Computed values

formula  symmetry  system  functional  remark  V/N [A^3/atom]  measured
Tb4CoCd  F-43m  -  r2SCAN  -  25.0  -
Ta3W2Mo  Cmmm  +1% (100) biaxial strain  EAM (force field)  -  16.9  -
YbNiIn2  Cmcm  -3% uniaxial strain along [010]  MACE-MPA-0 (machine-learned potential)  -  21.2  unstrained YbNiIn2 (Cmcm): volume = 21.08 Å³/atom (diffraction)
Sr2Zn7  R-3m  -  r2SCAN  -  19.5  -
RuCo2Ni  R3m  -  r2SCAN  doubtful  11.7  -
AgCd2InS4  Pmn2_1  -  r2SCAN+rVV10  -  24.7  -
Sc2ZrTaN5  Cm  -  r2SCAN  -  12.7  -
CoPd2PtTe6  R-3  -  HSE06  -  22.9  -
Hf2ZrSSe5  P3m1  -  r2SCAN+D3(BJ)  -  24.8  -
La2FeZnO6  R-3  at 5 GPa  r2SCAN  doubtful  11.6  -
Fe2Co2Ni3Au5  Cm  -  r2SCAN  -  14.0  -
AgGa9Al2  C2/m  -  r2SCAN  -  18.0  -
RhPt2Al3  P4/mmm  -  vdW-DF3-opt1  -  14.2  -
InPd  P63/mmc  -  r2SCAN+rVV10  -  19.9  -
La2Tl  P63/mmc  no spin  r2SCAN  -  32.8  -
C7H10O5  P2_1  at 1 GPa  PET-MAD-S 1.6+D3(BJ) (machine-learned potential)  -  8.2  C7H10O5 (P21) at ambient pressure: volume = 8.64 Å³/atom (293 K, diffraction)
HfTi2N3  C2/m  -1% biaxial strain in the (010) plane  r2SCAN  -  10.1  -
CuV2O6  P2_1/c  -  r2SCAN+U  -  11.6  -
Ca6Sn2ON  Fm-3m  -  r2SCAN  -  22.8  -
CsDyS4  P4/nbm  -  r2SCAN+rVV10  -  25.1  -
CdTl4P4Se  R3m  +1.2% [1-100] uniaxial strain  SevenNet-0+D3(BJ) (machine-learned potential)  -  28.1  -
CaMg2Cu2  I4/mmm  -  LDA  -  19.2  -
LaMn2B2  I4/mmm  -  r2SCAN  -  14.6  -
K2NaInCl4  P2/m  -  r2SCAN+rVV10  -  28.7  -
ordered PbSe0.5S0.5  P4/mmm  superlattice period 3 + 3  PBEsol  -  27.1  -
Ni2S  C2/c  -  r2SCAN  -  12.6  -
YPt2B  P6_222  -  r2SCAN  -  16.3  -
RuIrNi4Al2C  P4/mmm  superlattice period 2 + 2  r2SCAN  -  11.6  -
BaIrGe3  I4mm  -  r2SCAN  -  21.3  -
Nb3CON  Imm2  -  r2SCAN  -  11.7  -
HgIn4As4Se  R3m  -  r2SCAN+rVV10  -  28.4  -
MoGa2  Cmcm  -  r2SCAN  -  15.1  -